Calculated properties

wurtzite-derived Zn2PN3 / r2SCAN meta-GGA / theoretical density 5.40 g/cm^3 / signed distance to the hull of all other phases (positive above) -202 meV per atom / cohesive energy 4.00 eV atom⁻¹
NaB4O8H5F2 in P-1 / r2SCAN with spin–orbit coupling / r²SCAN bandgap including SOC 6.90 eV
GaCu2BS4 in I-4, vacant copper site, 2c site (0, 0.5, 0.25), most favorable growth conditions for this defect / r2SCAN with HSE06 band edges / defect formation energy with EF halfway between the VBM and CBM -0.54 eV
Cs2V3O8 in P4bm / r2SCAN+U / cell volume per atom 18.6 Å³/atom [measured: volume 18.47 Å³/atom (294 K, diffraction)]
NiTi2Zr in Cmcm / r2SCAN meta-GGA / average Bader volume of Zr 17.8 Å^3 / average Bader volume of Ti 14.0 Å^3 / average Bader volume of Ni 21.9 Å^3
MnBaKH6 in F-43m / r2SCAN meta-GGA / cohesive energy 2.58 eV atom⁻¹ / theoretical density 3.13 g/cm^3
PrSbO4 in P21/c, evaluated at temperature T = 300 K / r2SCAN meta-GGA / lattice thermal conductivity κL in the a direction 2.3 W/m-K / lattice thermal conductivity along the b axis 4.1 W/m-K / lattice thermal conductivity κl in the c direction 4.9 W/m-K
ordered Cs0.25Na0.75Li3GeO4 in I4/m, evaluated at temperature T = 300 K / r2SCAN meta-GGA / lattice thermal conductivity κL in the a direction 1.2 W/m-K / lattice thermal conductivity along the b axis 1.2 W/m-K / lattice thermal conductivity κl in the c direction 1.6 W/m-K
TiCa2O4 in Pnma, samarium replacing calcium, Wyckoff 4c, x = 0.22, y = 0.25, z = 0.49 / r2SCAN with HSE06 band edges (remark: further charges may be stable) / zero-phonon line (ZPL) for hole capture at q = 0 4.45 eV / reorganisation energy λ for hole capture by a centre of charge 0 1.24 eV / average phonon energy for hole capture in charge state 0 70 meV / S (Huang–Rhys, lower bound) for h⁺ capture at q = 0 17.6 / classical hole capture barrier (q = 0) 2.09 eV / peak photon energy emitted if hole capture by the 0 charge state is radiative 3.21 eV
InSb2O4Cl in P4/mmm / HSE06 hybrid DFT / calculated minimum vertical gap between the valence and conduction bands 2.68 eV / calculated electronic band gap Eg with SOC included 1.95 eV / calculated direct gap Eg,dir with spin-orbit coupling included 2.64 eV
Sr2Ag3Al in Cm / r2SCAN meta-GGA / 4d-projected electron count per Ag site in the occupied bands 9.9 / occupied Ag 4d band centre relative to EF -4.97 eV / 3p-projected electron count per Al site in the occupied bands 3.0 / occupied Al 3p band centre relative to EF -1.76 eV
BeZn3Se4 in P-43m, arsenic replacing selenium / r2SCAN, against HSE06's band edges / EA − EV 0.93 eV / depth ΔE of the deepest defect level from the closer of Ec and Ev 0.93 eV
Fe6BP in C2 / r2SCAN meta-GGA / density of states at the Fermi energy 0.53 per eV per atom
TlRaVS4 in P21/m / r2SCAN+rVV10 / EFG Vzz (Tl) 1.57 ×10²¹ V/m² / EFG asymmetry parameter η at the Tl site 0.67 / EFG Vzz (Ra) -12.4 ×10²¹ V/m² / EFG asymmetry parameter η at the Ra site 0.53 / EFG Vzz (V) -1.50 ×10²¹ V/m² / EFG asymmetry parameter η at the V site 0.20
Ca2SrF6 in I4/mmm / r2SCAN meta-GGA / bulk modulus K 84 GPa
Cd2MgS3 in Imm2, self-trapped hole polaron / r2SCAN meta-GGA (remark: no self-trapped carrier was found) / self-trapping energy EST 0.00 eV
Ga4AuPdSc2 in Amm2 / DFT (PBEsol) / E_f -0.72 eV atom⁻¹
Mn2ZnO4 in Cm / r2SCAN+U / hull distance 49 meV per atom / theoretical density 5.26 g/cm^3 [measured: Mn2ZnO4 (hetaerolite, I41/amd): density 5.18 g/cm³]
Al4CuCoW2 in R-3m / EAM (force field) / min. optical phonon freq. at Γ (imag. as negative) 32.20 cm-1
Mg2CdSe3 in Cc, Cd vacancy / r2SCAN+rVV10 with HSE06 band edges / (1-/2-) double acceptor level above the valence band 1.81 eV / (1-/2-) double acceptor level below the conduction band 1.07 eV
ZnPt6Rh in P4/mmm / r2SCAN meta-GGA / imaginary dielectric function ε2 (interband only) at 0.5 eV 101 / imaginary dielectric function ε2 (interband only) at 0.75 eV 66 / imaginary dielectric function ε2 (interband only) at 1 eV 55 / imaginary dielectric function ε2 (interband only) at 1.25 eV 55 / imaginary dielectric function ε2 (interband only) at 1.5 eV 45 / imaginary dielectric function ε2 (interband only) at 2 eV 26
Al3Sr3Ge2SbO14 in P321 / r2SCAN meta-GGA (remark: signs depend on the cell's orientation) / electronic part of the linear electro-optic coefficient r11 0.49 pm/V / electronic part of the linear electro-optic coefficient r41 0.00 pm/V
ZnNiIrTi in I-4m2 / DFT (PBEsol) / min. optical phonon freq. at Γ (imag. as negative) 157.8 cm-1 / e-ph resistivity at room temperature (I ∥ ab) 49.37 uOhm cm / phonon-limited electrical resistivity ρc at room temperature 4.786 uOhm cm / dimensionless electron–phonon coupling λel-ph 0.212 / conduction-electron mean free path at room temperature 9.977 nm
Zn2Ba2O2TeSe in P3m1 / r2SCAN shifted to the HSE06 gap / calculated E_onset − Eg 1.08 eV / direct absorption onset at α = 10 μm⁻¹ 3.35 eV / direct absorption coefficient at 589 nm 0.082 per μm / ideal solar cell efficiency η (thickness L = 0.5 μm, direct absorption) 4.3 %